formula, symmetry, case, method, remark, result, experiment
Na14Al4O13, P21/c, -, r2SCAN, -, V/N 13.3 Å³/atom, volume 13.51 Å³/atom (diffraction)
Ba2SrAg, Cmcm, -, r2SCAN, -, calculated E_gap 0.00 eV, -
Bi3InS6, R3m, -, rev-vdW-DF2, -, density 6.15 g/cm³; formation energy with respect to competing phases 27 meV/atom, -
Cu₆Sn, R3̄m, -, r2SCAN, -, density of states within about 0.2 eV of the Fermi energy 0.283 states/eV per atom, -
Mg15CoO16, P4/mmm, -, r²SCAN+U, -, heat of formation -2.93 eV atom⁻¹, -
Po₂Rb₃S₂Ta, Fmm2, -, r²SCAN+rVV10, -, principal EFG component Vzz at the S site -1.89 ×10²¹ V/m²; EFG asymmetry parameter η at the S site 0.71; absolute value of the nuclear quadrupole coupling constant of sulfur 3.17 MHz; S NQR frequency ν_NQR (highest line) 1.72 MHz, -
lead(II) oxide (PbO), Pnma, electrons in the conduction band, HSE06 + SOC, -, thermopower S with 1e+18 carriers/cm³ at 300 K -436 uV/K; thermopower S with 1e+19 carriers/cm³ at 300 K -247 uV/K; thermopower S with 1e+20 carriers/cm³ at 300 K -104 uV/K; thermopower S with 1e+21 carriers/cm³ at 300 K -24 uV/K, -
Ca2PdF6, Cmce, at 300 K, r2SCAN, -, a-axis κph within one 100 nm crystallite 2.4 W/m-K; intragrain lattice thermal conductivity along b for a grain size of 100 nm 3.4 W/m-K; lattice contribution to the thermal conductivity along c within one grain of size 100 nm 3.3 W/m-K, -
SrLa5Al3, P63/mcm, -, r2SCAN, -, "free-carrier plasma energy without interband screening 2.33 eV; minimum principal-axis bare plasma energy ħω_p,min 1.98 eV; lowest plasmon excitation energy 11.63 eV; plasmonic FOM (−Re ε/Im ε) at 633 nm 0.34; solar energy absorption of an opaque layer 40 %; luminous transmittance T_lum for a 10 nm thin film 23 %", -
C₈H₁₇N₅O₂, P1̄, -, r²SCAN + SOC, -, band gap Eg including spin-orbit coupling (r2SCAN) 4.31 eV, -
CuNi₂Si, I4/mmm, -, HSE06, -, calculated E_gap 0.00 eV, -
Cr₂KO₄, P2/m, -, r²SCAN+U, -, total magnetic moment per atom 0.71 μB/atom, -
Ba₅Ga₅In, P6̄m2, -, r2SCAN, -, ε1 at 633 nm 0.80; absorptive part ε2 of the complex permittivity for 633 nm light 19, -
CuTaO3, C2/m, -, r²SCAN+U, -, bulk modulus B 63 GPa, -
F₆PbPd, R3̄m, -, PBEsol, doubtful, direction-averaged hole mass mh (harmonic mean) 2.381 m_0, -
cesium hexafluorobismuthate (CsBiF₆), R3̄, bismuth-site zirconium, DD-RSH-CAM, -, trap level Et − Ev (+1/0) 4.13 eV; trap depth Ec − Et (+1/0) 4.94 eV; trap level Et − Ev (0/-1) 5.12 eV; trap depth Ec − Et (0/-1) 3.95 eV, -